First-principles data

We ran r2SCAN+U+rVV10 on Cl12Cs4FeSb (P4/mmm, no. 123) and found that its total magnetic moment per atom is 0.00 μ_B/atom.

When ordered Ge0.5Si3.5C (R3m, no. 160) (ε_biax = -2% in the (0001) plane) is calculated with PET-MAD-S 1.6 (machine-learned potential), the energy difference ΔE with respect to the unstrained lattice is 8.388 meV/atom and the average in-plane stress (tensile positive) is -4.155 GPa.

When a substitutional Si impurity at the vanadium site (Si_V) in InO4V-V is calculated with r2SCAN with HSE06 band edges, the emission FWHM at room temperature for electron capture in charge state 0 is 0.53 eV.

When AuCoO2 (P6_3/mmc, no. 194) (at a temperature of 600 K) is calculated with r2SCAN+U, the κ_lat is 30 W m⁻¹ K⁻¹, the isotopically pure lattice thermal conductivity is 30 W m⁻¹ K⁻¹, the κ_L at 100 nm grain size is 21 W m⁻¹ K⁻¹, the lattice heat diffusivity is 8.7 mm²/s, the isochoric heat capacity per unit volume is 3.46 MJ/(m³ K) and the C_v-weighted anharmonic phonon linewidth as % of frequency is 1.1.

We ran r2SCAN meta-GGA on Ge2Mg3 (R-3c, no. 167) and found that its G is 30 GPa and its elastic modulus (E) is 76 GPa.

Measurements on In2Te3 (cubic, F-43m) find a density of 5.75 g/cm³ (298 K). When In2Te3 (C2/m) is calculated with r2SCAN+rVV10, the G is 5.2 GPa, the elastic modulus (E) is 14.4 GPa, the transverse contraction ratio is 0.38, the density ρ is 5.70 g cm⁻³, the bulk modulus B is 17.5 GPa and the universal elastic anisotropy (A_U) is 15.

When Ag6Ca2Pd (C2/m, no. 12) is calculated with r2SCAN meta-GGA, the closest Pd–Ag contact distance is 2.67 Å, the NN Ag–Ag separation is 2.82 Å and the closest Ca–Pd contact distance is 2.92 Å.

We ran r2SCAN meta-GGA on MnOSe6Y4 (P6_3mc, no. 186) (at a temperature of 300 K) and found that its median MFP of heat-carrying phonons is 4.5 nm, its κ-weighted median phonon speed is 2.1 km/s and its median lifetime of heat-carrying phonons is 1.6 ps.

We ran r2SCAN meta-GGA on Ag5MgZn2 (I4/mmm, no. 139) and found that its heat of formation is -0.05 eV per atom.

We ran HSE06 hybrid DFT on Pb3S2Te (P-3m1) (P3m1 order with 17% unlike pairs) and found that its calculated bandgap energy is 0.78 eV.

We ran r2SCAN meta-GGA on the O4RuSr (001) surface (I4_1/a, no. 88) (2 O termination above SrRu) and found that its filled surface-state position with respect to the VB maximum is 0.10 eV and its half the trace of the surface stress tensor (tensile positive) is 0.7 N/m.

In the lab, Cr3C2 (Pnma) shows a shear modulus of 182 GPa (polycrystal, ultrasonic interferometry) and a Young's modulus of 386 GPa (ceramic, 298 K, self-bonded sintered compact). When Cr3C2 (Pnma) (no spin) is calculated with r2SCAN meta-GGA, the G is 185 GPa and the elastic modulus (E) is 471 GPa.

When Ti2Ta2C3 (C2/m) is calculated with r2SCAN meta-GGA, the heat of formation is -0.85 eV per atom.

When N2O3Ti3 (Cmcm, no. 63) is calculated with r2SCAN meta-GGA, the single-axis r.m.s. amplitude of vibration of N at 0 K is 5.0 pm, the single-axis r.m.s. amplitude of vibration of N at room temperature is 6.4 pm, the single-axis r.m.s. amplitude of vibration of O at 0 K is 5.7 pm, the single-axis r.m.s. amplitude of vibration of O at room temperature is 8.0 pm, the single-axis r.m.s. amplitude of vibration of Ti at 0 K is 3.9 pm and the single-axis r.m.s. amplitude of vibration of Ti at room temperature is 6.1 pm.

We ran r2SCAN+rVV10 on VN(100) (Fm-3m)/CsCuO(110) (Cmcm) (remark: this method failed a lab check: work of separation) and found that its interfacial work of separation is 0.334 J/m2.

When InNi2Np2 (P4/mbm, no. 127) is calculated with r2SCAN meta-GGA, the magnitude of the spin contribution to the neptunium magnetic moment in the presence of SOC is 3.27 μB.